We ran SevenNet-0 (machine-learned potential) on Sb₂TlO₄F (C2/m) and found that its shear modulus (Hill average) is 20.97 GPa, its Young's modulus (Hill average) is 55.39 GPa, its Poisson's ratio (Hill average) is 0.321, its longitudinal speed of sound in a polycrystal is 3.266 km/s, its transverse speed of sound in a polycrystal is 1.678 km/s and its elastic Debye temperature is 227.9 K. When K₆AsBi (P-6m2) is calculated with SevenNet-l3i5 (machine-learned potential), the shear modulus (Hill average) is 4.44 GPa, the Young's modulus (Hill average) is 11.80 GPa, the elastic constant C11 is 19.59 GPa, the elastic constant C12 is 14.51 GPa, the elastic constant C13 is 2.83 GPa and the elastic constant C33 is 24.29 GPa. We ran PET-OMat-S (machine-learned potential) on MgIrNiGa (F-43m) and found that its shear modulus (Hill average) is 37.75 GPa, its Young's modulus (Hill average) is 104.5 GPa, its elastic constant C11 is 162.0 GPa, its elastic constant C12 is 145.2 GPa, its elastic constant C44 is 89.61 GPa and its Poisson's ratio (Hill average) is 0.385. When Hf₃TiCN₃ (I4mm) is calculated with PET-OMat-S (machine-learned potential), the shear modulus (Hill average) is 157.5 GPa, the Young's modulus (Hill average) is 389.5 GPa, the elastic constant C11 is 516.3 GPa, the elastic constant C12 is 118.2 GPa, the elastic constant C13 is 118.5 GPa and the elastic constant C33 is 477.8 GPa. We ran MACE-MPA-0 (machine-learned potential) on K₂RuO₂Cl₄ (I4/mmm) and found that its shear modulus (Hill average) is 5.46 GPa, its Young's modulus (Hill average) is 14.16 GPa, its elastic constant C11 is 17.24 GPa, its elastic constant C12 is 8.46 GPa, its elastic constant C13 is 6.63 GPa and its elastic constant C33 is 27.86 GPa. We ran LDA on joséite-B (Bi₄Te₂S) and found that its shear modulus (Hill average) is 25.44 GPa, its Young's modulus (Hill average) is 64.59 GPa, its elastic constant C11 is 90.48 GPa, its elastic constant C12 is 28.06 GPa, its elastic constant C13 is 34.39 GPa and its elastic constant C33 is 54.87 GPa. When Mg₄GaSn (P4/mmm) is calculated with PET-MAD-S 1.6 (machine-learned potential), the shear modulus (Hill average) is 30.40 GPa, the Young's modulus (Hill average) is 74.08 GPa, the elastic constant C11 is 84.65 GPa, the elastic constant C12 is 19.85 GPa, the elastic constant C13 is 26.07 GPa and the elastic constant C33 is 81.34 GPa. We ran PET-OMAD-S (machine-learned potential) on Ta6C5 (C2/m) and found that its shear modulus (Hill average) is 138.1 GPa, its Young's modulus (Hill average) is 351.5 GPa, its Poisson's ratio (Hill average) is 0.272, its longitudinal speed of sound in a polycrystal is 5.482 km/s, its transverse speed of sound in a polycrystal is 3.067 km/s and its elastic Debye temperature is 446.7 K. When Rb2CuCl3 (I4/mmm) is calculated with MACE-MPA-0 (machine-learned potential), the shear modulus (Hill average) is 6.41 GPa, the Young's modulus (Hill average) is 16.50 GPa, the elastic constant C11 is 16.87 GPa, the elastic constant C12 is 8.26 GPa, the elastic constant C13 is 6.31 GPa and the elastic constant C33 is 50.99 GPa. When BaSrSc₂Te₆ (Cm) is calculated with GGA-PBEsol, the shear modulus (Hill average) is 11.17 GPa, the Young's modulus (Hill average) is 29.11 GPa, the highest zone-centre vibration of the computed cell is 222.5 cm⁻¹, the energy of mixing from BaScTe3 and SrScTe3 in the C2/m structure is 2.415 meV/atom, the Poisson's ratio (Hill average) is 0.303 and the longitudinal speed of sound in a polycrystal is 2.802 km/s. When Na3As-type sodium phosphide is calculated with GGA-PBEsol, the shear modulus (Hill average) is 15.92 GPa, the Young's modulus (Hill average) is 39.82 GPa, the elastic constant C11 is 53.18 GPa, the elastic constant C12 is 21.31 GPa and the elastic constant C13 is 6.73 GPa. When ordered Ba₅Mg₀.₅Cd₀.₅ (I4/mmm) is calculated with r²SCAN, the shear modulus (Hill average) is 5.60 GPa, the Young's modulus (Hill average) is 14.12 GPa, the elastic constant C11 is 14.49 GPa, the elastic constant C12 is 9.24 GPa, the elastic constant C13 is 6.84 GPa and the elastic constant C33 is 14.16 GPa. When ordered In₀.₅Al₀.₅Po (I4/mcm) is calculated with GGA-PBEsol, the shear modulus (Hill average) is 17.42 GPa, the Young's modulus (Hill average) is 43.66 GPa, the elastic constant C11 is 42.77 GPa, the elastic constant C12 is 18.22 GPa, the elastic constant C13 is 20.53 GPa and the elastic constant C33 is 66.94 GPa. We ran Stillinger-Weber (force field) on Cd₅STeSe₃ (P1) and found that its shear modulus (Hill average) is 29.96 GPa, its Young's modulus (Hill average) is 75.51 GPa, its highest zone-centre vibration of the computed cell is 344.2 cm⁻¹, its energy of mixing from Cd5STe4 and Cd5SSe4 in the I-4 structure is 6.883 meV/atom, its Poisson's ratio (Hill average) is 0.260 and its longitudinal speed of sound in a polycrystal is 4.051 km/s. We ran GGA-PBEsol on SrMg₂P₂O₈ (P-3) and found that its shear modulus (Hill average) is 27.73 GPa, its Young's modulus (Hill average) is 74.61 GPa, its elastic constant C11 is 122.3 GPa, its elastic constant C12 is 60.00 GPa and its elastic constant C13 is 60.30 GPa. We ran MACE-MPA-0 (machine-learned potential) on CaIr₂In₉ (P6/mmm) and found that its shear modulus (Hill average) is 16.19 GPa, its Young's modulus (Hill average) is 44.24 GPa, its elastic constant C11 is 89.37 GPa, its elastic constant C12 is 67.97 GPa, its elastic constant C13 is 38.67 GPa and its elastic constant C33 is 57.79 GPa. When CaZnAs (C2/m) is calculated with PET-OMAD-S (machine-learned potential), the shear modulus (Hill average) is 25.58 GPa, the Young's modulus (Hill average) is 65.95 GPa, the Poisson's ratio (Hill average) is 0.289, the longitudinal speed of sound in a polycrystal is 4.372 km/s, the transverse speed of sound in a polycrystal is 2.381 km/s and the elastic Debye temperature is 281.6 K. When RuWCo2 (P2/m) (4 + 4 superlattice) is calculated with PET-OMat-S (machine-learned potential), the shear modulus (Hill average) is 102.8 GPa, the Young's modulus (Hill average) is 271.3 GPa, the Poisson's ratio (Hill average) is 0.319, the longitudinal speed of sound in a polycrystal is 5.402 km/s, the transverse speed of sound in a polycrystal is 2.785 km/s and the elastic Debye temperature is 398.8 K. When Al₂SeSCl₂ (Pm) is calculated with rev-vdW-DF2, the shear modulus (Hill average) is 13.89 GPa, the Young's modulus (Hill average) is 35.28 GPa, the energy of mixing from AlSCl and AlSeCl in the P3m1 structure is 2.891 meV/atom and the Poisson's ratio (Hill average) is 0.270. When wurtzite GaSb (P63mc) is calculated with GGA-PBEsol, the shear modulus (Hill average) is 30.07 GPa, the Young's modulus (Hill average) is 75.34 GPa, the elastic constant C11 is 95.73 GPa, the elastic constant C12 is 33.29 GPa, the elastic constant C13 is 22.66 GPa and the elastic constant C33 is 108.8 GPa. Experiment gives GaSb (F-43m) a shear modulus of 34.2 GPa (isotropic average of measured elastic constants). Experiment gives GaSb (sphalerite, F-43m) a Young's modulus of 76 GPa. We ran PET-OMat-S (machine-learned potential) on HgSc₂Se₂Te₂ (C2) and found that its shear modulus (Hill average) is 6.78 GPa, its Young's modulus (Hill average) is 17.93 GPa, its Poisson's ratio (Hill average) is 0.323, its longitudinal speed of sound in a polycrystal is 2.310 km/s, its transverse speed of sound in a polycrystal is 1.182 km/s and its elastic Debye temperature is 121.2 K. We ran PET-OMat-S (machine-learned potential) on In₄NPAs₂ (I-4) and found that its shear modulus (Hill average) is 30.46 GPa, its Young's modulus (Hill average) is 78.56 GPa, its elastic constant C11 is 90.38 GPa, its elastic constant C12 is 48.81 GPa, its elastic constant C13 is 48.79 GPa and its elastic constant C33 is 86.33 GPa. When Mg₇P₃ (P6₃mc) is calculated with PET-OMat-S (machine-learned potential), the shear modulus (Hill average) is 14.36 GPa, the Young's modulus (Hill average) is 39.13 GPa, the elastic constant C11 is 64.05 GPa, the elastic constant C12 is 37.52 GPa, the elastic constant C13 is 41.34 GPa and the elastic constant C33 is 56.95 GPa. We ran PET-OMat-S (machine-learned potential) on LaScZr₂P₄ (P2₁/m) (2:2 superlattice) and found that its shear modulus (Hill average) is 58.48 GPa, its Young's modulus (Hill average) is 147.6 GPa, its Poisson's ratio (Hill average) is 0.262, its longitudinal speed of sound in a polycrystal is 6.057 km/s, its transverse speed of sound in a polycrystal is 3.442 km/s and its elastic Debye temperature is 415.5 K. We ran MACE-MPA-0 (machine-learned potential) on TiVP (Pmmn) (remark: doubtful) and found that its shear modulus (Hill average) is 113.8 GPa, its Young's modulus (Hill average) is 289.4 GPa, its elastic constant C11 is 296.7 GPa, its elastic constant C12 is 187.2 GPa, its elastic constant C13 is 122.2 GPa and its elastic constant C33 is 456.3 GPa. When HfNi7 (P-6m2) is calculated with MACE-MPA-0 (machine-learned potential), the shear modulus (Hill average) is 63.56 GPa, the Young's modulus (Hill average) is 170.7 GPa, the elastic constant C11 is 268.9 GPa, the elastic constant C12 is 152.7 GPa, the elastic constant C13 is 116.6 GPa and the elastic constant C33 is 317.2 GPa. We ran GGA-PBEsol on ZnPb5Se6 (C2/m) and found that its shear modulus (Hill average) is 19.55 GPa, its Young's modulus (Hill average) is 52.08 GPa, its Poisson's ratio (Hill average) is 0.332, its longitudinal speed of sound in a polycrystal is 3.085 km/s and its transverse speed of sound in a polycrystal is 1.548 km/s. We ran PET-OMat-S (machine-learned potential) on La₄CoIr₃Ge₄ (I-42m) and found that its shear modulus (Hill average) is 35.50 GPa, its Young's modulus (Hill average) is 88.03 GPa, its highest zone-centre vibration of the computed cell is 223.3 cm⁻¹, its energy of mixing from LaCoGe and LaIrGe in the P4/nmm structure is 6.468 meV/atom, its Poisson's ratio (Hill average) is 0.240 and its longitudinal speed of sound in a polycrystal is 3.340 km/s. When Rb2SrMgBi2 (P-4m2) is calculated with GGA-PBEsol, the shear modulus (Hill average) is 9.45 GPa, the Young's modulus (Hill average) is 24.08 GPa, the elastic constant C11 is 34.37 GPa, the elastic constant C12 is 9.84 GPa and the elastic constant C13 is 10.97 GPa. We ran r²SCAN on Fr₂ZnCdAs₂ (P-6m2) (2:2 superlattice) and found that its shear modulus (Hill average) is 16.94 GPa, its Young's modulus (Hill average) is 42.62 GPa, its elastic constant C11 is 69.88 GPa, its elastic constant C12 is 29.62 GPa, its elastic constant C13 is 8.40 GPa and its elastic constant C33 is 45.38 GPa. When Ti3GeN (Cmcm) is calculated with SevenNet-0 (machine-learned potential), the shear modulus (Hill average) is 60.33 GPa, the Young's modulus (Hill average) is 160.4 GPa, the Poisson's ratio (Hill average) is 0.329, the longitudinal speed of sound in a polycrystal is 6.508 km/s, the transverse speed of sound in a polycrystal is 3.283 km/s and the elastic Debye temperature is 458.4 K. When BaBiSbO₆ (P312) is calculated with SevenNet-0 (machine-learned potential), the shear modulus (Hill average) is 30.11 GPa, the Young's modulus (Hill average) is 78.52 GPa, the elastic constant C11 is 147.2 GPa, the elastic constant C12 is 72.04 GPa, the elastic constant C13 is 40.58 GPa and the elastic constant C33 is 66.37 GPa.